Calculated properties

Task: estimate the r2SCAN result for TiMnRh4Zn2 in P4/mmm, #123.
Answer: electron occupation of the 3d subshell per titanium atom 2.8, normalized first moment of the occupied Ti 3d projected density of states about E_F -2.62 eV, electron occupation of the 3d subshell per manganese atom 5.5, normalized first moment of the occupied Mn 3d projected density of states about E_F -2.78 eV, electron occupation of the 4d subshell per rhodium atom 8.5 and normalized first moment of the occupied Rh 4d projected density of states about E_F -2.57 eV

Q: What does AM05 give for PdTe in F-43m, #216?
A: The calculated electronic band gap is 0.00 eV.
Experiment gives PdTe (NiAs type, P63/mmc) a band gap of 0 eV (a metal, no gap).

Task: estimate the Boltzmann equation in the hybrid HSE06 result for ferropseudobrookite (FeTi2O5) (temperature: 300) (remark: without scattering by spins).
Answer: orientationally averaged κ_ph at T = 300 K from the BTE with HSE06 force constants 7.25 W m⁻¹ K⁻¹, lowest directional lattice thermal conductivity at 300 K from the Boltzmann transport equation with HSE06 6.82 W m⁻¹ K⁻¹ and max/min LTC anisotropy at 300 K (DFT-HSE06 + BTE) 1.17

Q: What does r2SCAN+rVV10 give for KPtSb2 in Cmcm?
A: The shear elastic modulus is 22 GPa and the Young modulus is 60 GPa.

Q: What does r2SCAN and r2SCAN+rVV10 give for K2SrCdSb2 in Pmc21, #26 (remark: signs depend on the cell's orientation)?
A: The electronic EO coefficient r23^el is 2.27 pm/V, the electronic EO coefficient r42^el is 1.80 pm/V, the electronic EO coefficient r51^el is -0.60 pm/V, the electronic EO coefficient r33^el is -3.63 pm/V and the electronic EO coefficient r13^el is -0.58 pm/V.

Task: estimate the HSE06 with spin–orbit coupling result for Ca3Mg2Cu2As4 in P-3m1, #164.
Answer: intrinsic electrical conductivity divided by the relaxation time at 600 K 0.0017 ×10¹⁸ per Ω m s and intrinsic electrical conductivity divided by the relaxation time at 900 K 0.051 ×10¹⁸ per Ω m s

Task: estimate the r2SCAN+rVV10 result for Mo2Mn3Co in R-3m, #166.
Answer: calculated electronic band gap 0.00 eV

Q: What does r2SCAN give for YZr2Zn2 in Cmcm, #63?
A: The small-sphere absorption in water over the 400–700 nm range is 14 μm²/μm³ and the small-sphere absorption in water over the 700–1350 nm range is 4.8 μm²/μm³.

Task: estimate the HSE06 result for VBiO5 in C2/c.
Answer: cell volume per atom 15.7 Å^3/atom

Q: What does r2SCAN shifted to the HSE06 gap give for PaPuN2Se in I4mm, #107?
A: The calculated blueshift of the absorption onset from the bandgap is 0.17 eV, the energy at which direct absorption first reaches 10 per micrometre is 1.81 eV, the direct-transition absorption coefficient α(589 nm) is 20 per μm and the ideal solar cell efficiency η (thickness L = 0.5 μm, direct absorption) is 24.8 %.

Q: What does HSE06 give for Ta2IrAl5 in C2/m, #12 (uniaxial strain ε = +3.6% along [010])?
A: The calculated electronic band gap is 0.00 eV.

Task: estimate the r2SCAN+rVV10 result for CsRbAu2ZrTe4 in P2, #3.
Answer: cell volume per atom 34.1 Å^3/atom

Task: estimate the HSE06 result for C14H16N6O4 in P21, #4.
Answer: calculated electronic band gap 4.81 eV

Q: What does r2SCAN give for Mg2Hf2Pt3 in R-3m, #166?
A: The zz component of the Mg electric-field-gradient tensor in its principal axis system is -1.63 ×10²¹ V/m², the asymmetry parameter of the electric field gradient at Mg is 0.00, the magnitude of C_Q(Mg) is 7.82 MHz, the maximum magnesium nuclear quadrupole resonance (NQR) frequency is 2.35 MHz and the asymmetry parameter of the electric field gradient at Hf is 0.00.

Task: estimate the GW (G₀W₀@HSE06) result for La2MoO6 in I-42m.
Answer: calculated minimum direct band gap 6.134 eV
In experiments on La2MoO6 (I-42m), the band gap is 3.65 eV (powder, absorption edge from reflection spectrum).

Task: estimate the r2SCAN+rVV10 result for amorphous Hf53Al39Nb8 oxide (remark: a learned potential made the glass).
Answer: ρ 6.974 g cm⁻³, Young modulus 141.476 GPa, mean cationic coordination number ⟨CN⟩ 5.673, bond length averaged over all bonds 2.004 angstrom and energy of formation from the elements -3.467 eV per atom

Q: What does r2SCAN with spin–orbit coupling give for n-type conduction in GeSeS in P21/c, #14?
A: The thermoelectric power (TEP) at 300 K with doping of 1e+18 per cubic centimetre is -503 μV/K, the thermoelectric power (TEP) at 300 K with doping of 1e+19 per cubic centimetre is -307 μV/K, the thermoelectric power (TEP) at 300 K with doping of 1e+20 per cubic centimetre is -131 μV/K and the thermoelectric power (TEP) at 300 K with doping of 1e+21 per cubic centimetre is -39 μV/K.

Q: What does r2SCAN give for Li2ZnGeS4 in Pc, #7?
A: The elastic constant C46 is -0.4 GPa.

Q: What does r2SCAN give for Zr4GaAlC2 in P-6m2, #187?
A: The shear elastic modulus is 96.2 GPa, the Young modulus is 233 GPa, the Poisson ratio (ν) is 0.21, the mass density is 5.86 g cm⁻³, the incompressibility K is 134 GPa and the A^U is 0.03.

Task: estimate the r2SCAN result for Ba2(O2)F2 in C2/m, #12 (remark: elastically unstable).
Answer: mass density 5.06 g cm⁻³

Task: estimate the r2SCAN result for Y4ZnN3 in P63/mmc.
Answer: cell volume per atom 17.2 Å^3/atom

Task: estimate the r2SCAN result for Am6MoO12 in R-3, #148.
Answer: magnetization M 1.89 Bohr magnetons per atom

Q: What does r2SCAN give for CaZr2Ir2 in I4/mmm (+1.5% biaxial strain in the (001) plane)?
A: The frequency of the lowest Γ-point optical mode (negative values denote imaginary frequencies) is 97.70 1/cm.

Task: estimate the r2SCAN, harmonic result for La2Cu15Al2 in R-3m, #166.
Answer: softest optical mode frequency at the Γ point (r2SCAN, negative for an unstable mode) 49 1/cm, largest vibrational wavenumber at the Brillouin-zone centre (r2SCAN, LO shift omitted) 351 1/cm, DFT (r2SCAN) frequency of the lowest-lying period-doubling lattice mode (imaginary taken as negative) 44 1/cm, largest imaginary phonon frequency (r2SCAN, given as negative, 0 if none) 0 1/cm, ω_max (r2SCAN) 354 1/cm and average phonon frequency (r2SCAN) 155 1/cm

Task: estimate the r2SCAN result for Nb2RhPt in P4/mmm.
Answer: intensity reflection coefficient at 450 nm 59 %, intensity reflection coefficient at 550 nm 64 %, intensity reflection coefficient at 633 nm 63 % and intensity reflection coefficient at 650 nm 63 %

Q: What does r2SCAN give for HfZr2C3 in C2/m, #12?
A: The total DOS at the Fermi energy calculated with SOC is 0.13 per eV per atom and the cohesive energy with SOC is 7.70 eV per atom.

Q: What does HSE06 with spin–orbit coupling give for p-type transport in CaAlH5 in P21/c, #14?
A: The thermoelectric power (TEP) at 900 K with doping of 1e+18 per cubic centimetre is 650 μV/K, the thermoelectric power (TEP) at 900 K with doping of 1e+19 per cubic centimetre is 452 μV/K, the thermoelectric power (TEP) at 900 K with doping of 1e+20 per cubic centimetre is 263 μV/K and the thermoelectric power (TEP) at 900 K with doping of 1e+21 per cubic centimetre is 112 μV/K.

Q: What does HSE06 give for AlP in P42/mnm, #136?
A: The frequency of the lowest Γ-point optical mode (negative values denote imaginary frequencies) is 53.63 1/cm.

Q: What does SevenNet-0+D3(BJ) (machine-learned potential) give for a two-dimensional structure of SnHgSe2 in R3m, #160 (number of layers: 3)?
A: The cleavage energy E_cl is 0.41 J m-2.

Task: estimate the r2SCAN+rVV10 result for C8H20I4N2Pb in P21/c, #14.
Answer: hull distance 108 meV atom⁻¹, atomization energy per atom 3.86 eV per atom, mass density 3.04 g cm⁻³ and formation energy with SOC -0.228 eV per atom

Task: estimate the r2SCAN+rVV10 result for Rb3Ti3O(PO4)3(P2O7) in Pca21, #29.
Answer: calculated electronic band gap 3.11 eV
As measured, it has a band gap of 3.54 eV (orthorhombic, UV-Vis diffuse reflectance).

Q: What does r2SCAN with HSE06 band edges give for a Cd_Cu center in stannite Cu2CdGeSe4 (remark: further charges may be stable)?
A: The (+/0) CTL above the VBM is 0.84 eV and the (+/0) CTL below the CBM is 0.01 eV.